Within DFT (PBEsol), hexagonal lanthanum oxysulphide (P-3m1, no. 164) (+4.5% isotropic strain within the (0001) plane) (remark: without LO-TO splitting) is found to have a highest Γ-point phonon frequency of 431 cm⁻¹.
Within r2SCAN meta-GGA, Ti$_2$CO (R-3m, no. 166) (remark: without LO-TO splitting) is found to have a highest Γ-point phonon frequency of 688 cm⁻¹.
SnHgLu (F-43m, no. 216) was studied in DFT (PBEsol) (remark: without LO-TO splitting), where its highest Γ-point phonon frequency equals 123 cm⁻¹.
CH$_2$N$_2$ (P2$_1$, no. 4) was studied in r2SCAN meta-GGA (remark: without LO-TO splitting), where its highest Γ-point phonon frequency equals 3635 cm⁻¹.
AlGaHgSe$_4$ (I-4, no. 82) was studied in r²SCAN+rVV10 (remark: without LO-TO splitting), where its highest Γ-point phonon frequency equals 369 cm⁻¹.
Within PET-OMAD-S (machine-learned potential), AlB2-type yttrium diboride (under an applied pressure of 12 GPa) (remark: without LO-TO splitting) is found to have a highest Γ-point phonon frequency of 688 cm⁻¹.
CdMgTe$_2$ (P3m1, no. 156) was studied in DFT (PBEsol) (remark: without LO-TO splitting), where its highest Γ-point phonon frequency equals 265 cm⁻¹.
Within SevenNet-l3i5 (machine-learned potential), ZrHfCO (P3m1, no. 156) (remark: without LO-TO splitting) is found to have a highest Γ-point phonon frequency of 651 cm⁻¹.
Within DFT-LDA, AlCuNi (Imm2, no. 44) (remark: without LO-TO splitting) is found to have a highest Γ-point phonon frequency of 320 cm⁻¹.
ReLuCaO$_6$ (P2, no. 3) was studied in r2SCAN meta-GGA (remark: without LO-TO splitting), where its highest Γ-point phonon frequency equals 1012 cm⁻¹.
TiGaLiO$_4$ (Imma, no. 74) was studied in r2SCAN meta-GGA (remark: without LO-TO splitting), where its highest Γ-point phonon frequency equals 773 cm⁻¹.
PdZnBi$_2$O$_6$ (P2$_1$/c, no. 14) was studied in r2SCAN meta-GGA (remark: without LO-TO splitting), where its highest Γ-point phonon frequency equals 580 cm⁻¹.
Within r2SCAN meta-GGA, NaAuS$_2$O$_8$ (P2$_1$/c, no. 14) (remark: without LO-TO splitting) is found to have a highest Γ-point phonon frequency of 1364 cm⁻¹.
Within DFT (PBEsol), antifluorite disodium selenide (remark: without LO-TO splitting) is found to have a highest Γ-point phonon frequency of 175 cm⁻¹.
half-Heusler PtLuSb (F-43m, no. 216) was studied in DFT (PBEsol) (remark: without LO-TO splitting), where its highest Γ-point phonon frequency equals 149 cm⁻¹.
Within DFT (PBEsol), PbF2 (Fm-3m) (remark: without LO-TO splitting) is found to have a highest Γ-point phonon frequency of 251 cm⁻¹. Measurements on it find a highest zone-centre phonon of 257 cm⁻¹ (300 K, Raman scattering).